Formula & Space group & System & lab value & Method & Result \\
\hline
PbTi$_{3}$O$_{7}$ & P2$_{1}$/m & - & - & DFT-PBEsol & calculated band gap 1.98 eV \\
Mg$_{3}$PtAl$_{3}$Sn$_{2}$ & P-62m & - & - & DFT-r2SCAN & 5d orbital population per Pt atom (occupied states) 9.1; Pt 5d-band center vs. E$_{F}$ (occupied states) -4.48 eV; 3p orbital population per Al atom (occupied states) 2.4; Al 3p-band center vs. E$_{F}$ (occupied states) -3.98 eV; 5s orbital population per Sn atom (occupied states) 1.5; Sn 5s-band center vs. E$_{F}$ (occupied states) -7.77 eV \\
PtAgAuZn & P4mm & - & - & DFT-r2SCAN & CIELAB lightness L* 85; a* (CIELAB colour) 1; CIELAB b* (+ yellow, − blue) 9; colour coordinate C* (CIELAB) 9 \\
beta-RhBi$_{2}$ & - & - & - & HSE06 with spin–orbit coupling & undoped Seebeck coefficient along the third-best conducting direction at room temperature 31 μV/K; undoped Seebeck coefficient along the third-best conducting direction at 600 K 44 μV/K; undoped Seebeck coefficient along the third-best conducting direction at 900 K 39 μV/K \\
GeS$_{2}$ & P2$_{1}$/c & - & GeS2 (I-42d): volume 22.88 Å³/atom (diffraction) & HSE06+D3 & volume 23.2 A^3/atom \\
Ba2CaTaO6 & C2/m & - & - & DFT-r2SCAN & absolute value of the nuclear quadrupole coupling constant of calcium 0.394 MHz; highest pure quadrupole resonance frequency of calcium 0.083 MHz; principal EFG component V$_{zz}$ at the Ta site -1.37 ×10²¹ V/m²; asymmetry parameter η of the Ta EFG tensor 0.40; absolute value of the nuclear quadrupole coupling constant of tantalum 105 MHz; highest pure quadrupole resonance frequency of tantalum 22.1 MHz \\
Ni$_{2}$In$_{3}$ & P-3m1 & - & volume 17.65 Å³/atom (diffraction) & vdW-DF2 & volume 20.3 A^3/atom \\
Pd$_{3}$PtS$_{4}$(101) surface & P4$_{2}$/m & Pd termination above 2 S, from the bulk band edges & - & DFT-HSE06 & surface EA 5.09 eV \\